Measured properties

As measured, Pd2Cl2O (I41/amd, Z = 4, cell quoted from ICSD 61333) is found to have a unit cell volume of 393 Å³.
As measured, NiSb (P63/mmc, 4 atoms per cell, diffraction) is found to have a unit cell volume of 69 Å³.
CuInSe2 (chalcopyrite, I-42d, Z = 4, single crystal, Cu:In:Se = 24.4:23.7:51.9) was studied experimentally, and its unit cell volume equals 386 Å³.
LaSi2Au2 (I4/mmm, Z = 2, diffraction) was studied experimentally, and its unit cell volume equals 192 Å³.
As measured, GdPt2 (MgCu2 type, Fd-3m, 24 atoms per cell, X-ray diffraction) is found to have a unit cell volume of 445 Å³.
PuB6 (cubic, Pm-3m, Z = 1) was studied experimentally, and its unit cell volume equals 70 Å³.
Al2SiO5 (Pnma, 32 atoms per cell, single crystal, single-crystal X-ray diffraction) was studied experimentally, and its unit cell volume equals 331 Å³.
C8H21NO4S (P-1, Z = 2, 295 K, diffraction) was studied experimentally, and its unit cell volume equals 590 Å³.
KCd13 (Fm-3c, 112 atoms per cell, diffraction) was studied experimentally, and its unit cell volume equals 2620 Å³.
As measured, BaSnF4 (tetragonal, P4/nmm, 12 atoms per cell) is found to have a unit cell volume of 214 Å³.
ZnCu3H6Cl2O6 (R-3m, hexagonal axes, Z = 3, diffraction) was studied experimentally, and its unit cell volume equals 569 Å³.
As measured, Mn3Al2(SiO4)3 (garnet, Ia-3d, Z = 8, synthetic, anhydrous) is found to have a unit cell volume of 1570 Å³.
TlBa2CuO5 (Tl-1201, P4/mmm, 9 atoms per cell, nominal formula, not superconducting above 4.2 K) was studied experimentally, and its unit cell volume equals 145 Å³.
TiAl3 (I4/mmm, 8 atoms per cell) was studied experimentally, and its unit cell volume equals 127 Å³.
KMgH3N2 (Pnma, Z = 4, 298 K, diffraction) was studied experimentally, and its unit cell volume equals 339 Å³.
MgCuBi (F-43m, 12 atoms per cell) was studied experimentally, and its unit cell volume equals 245 Å³.
TaSnS2 (P63/mmc, 8 atoms per cell, diffraction) was studied experimentally, and its unit cell volume equals 164 Å³.
KCdCO3F (hexagonal KCaCO3F-type, P-6m2, 7 atoms per cell, 300 K, powder XRD) was studied experimentally, and its unit cell volume equals 101 Å³.
As measured, GdFe3(BO3)4 (trigonal huntite type, R32, hexagonal axes, 60 atoms per cell, single crystal, 293 K, hexagonal setting, single-crystal X-ray diffraction) is found to have a unit cell volume of 592 Å³.
As measured, C12H8N (P-1, 42 atoms per cell, 293 K, diffraction) is found to have a unit cell volume of 442 Å³.
As measured, TiH3CO5 (Cmce, Z = 16, diffraction) is found to have a unit cell volume of 1580 Å³.
C12H16CdN2O8 (C2/m, 78 atoms per cell, 293 K, diffraction) was studied experimentally, and its unit cell volume equals 769 Å³.
Rb2Zn5As4 (Cmcm, Z = 4, 173 K, diffraction) was studied experimentally, and its unit cell volume equals 973 Å³.
BeAl2O4 (Pnma, Z = 4, diffraction) was studied experimentally, and its unit cell volume equals 228 Å³.
As measured, Mg3Sb2 (P-3m1, 5 atoms per cell, powder X-ray diffraction) is found to have a unit cell volume of 129 Å³.
As measured, VCl2 (CdI2 type, P-3m1, 3 atoms per cell, X-ray powder diffraction) is found to have a unit cell volume of 65 Å³.
As measured, Cu3Te2Br2O6 (C2/m, 26 atoms per cell, diffraction) is found to have a unit cell volume of 458 Å³.
As measured, USi2Ru2 (I4/mmm, 10 atoms per cell, diffraction) is found to have a unit cell volume of 163 Å³.
As measured, C5H6O4NS2Cl (P21/c, Z = 4, 173 K, diffraction) is found to have a unit cell volume of 951 Å³.
V4CoH4C4N2O10 (Cmcm, Z = 4, 163 K, diffraction) was studied experimentally, and its unit cell volume equals 1150 Å³.
KI (fcc, Fm-3m, Z = 4, 298 K) was studied experimentally, and its unit cell volume equals 353 Å³.
CoSbS (orthorhombic Pbca, Pbca, Z = 8, synchrotron powder XRD refinement) was studied experimentally, and its unit cell volume equals 405 Å³.